Calculated properties

L10 PdZn (P4/mmm)
functional: rVV10
density of electronic states g(E) within roughly 0.2 eV on either side of the Fermi level: 0.232 states/eV per atom
average Fermi velocity: 10.24 10⁵ m/s
directionally averaged bare plasma frequency: 6.946 eV
in-plane Drude plasma frequency: 5.957 eV
intraband plasma frequency ωp (E ∥ c): 8.588 eV
mean ρ0 × λ over crystal directions: 11.60 10⁻¹⁶ Ω m²

EuCuBi (P63/mmc)
functional: r²SCAN
crystallographic density Dx: 8.95 g cm⁻³
E_hull (compound itself excluded from the hull): 44 meV atom⁻¹
energy of cohesion: 3.41 eV per atom
density of states at the Fermi level: 0.15 per eV per atom

MnVTe2 (P-3m1)
functional: r2SCAN+rVV10
total magnetic moment per atom: 0.00 μB per atom

ST12 Si
functional: LAK
crystallographic density Dx: 2.49 g cm⁻³
E_hull (compound itself excluded from the hull): 284 meV atom⁻¹
measured: Si (cubic, Fd-3m): density 2.33 g/cm³ (298 K)

LiPN2 (I-42d)
functional: r²SCAN
average volume per atom: 9.3 Å3/atom
measured: volume 9.31 Å³/atom (diffraction)

Ac2H (R3m)
functional: r2SCAN+rVV10
largest site-resolved magnetic moment: 0.06 Bohr magnetons
μ0M: 0.06 T
abs(P(EF)): 13 %
lowest energy among non-FM spin configurations, referenced to FM: 117 meV per magnetic atom

CsMnP (P4/nmm)
functional: r2SCAN+rVV10
crystallographic density Dx: 4.60 g cm⁻³
E_hull (compound itself excluded from the hull): -123 meV atom⁻¹
energy of cohesion: 3.28 eV per atom

cubic perovskite RbCdF3
functional: r²SCAN
crystallographic density Dx: 4.90 g cm⁻³
measured: density 4.971 g/cm³ (perovskite (cubic), 298 K, X-ray)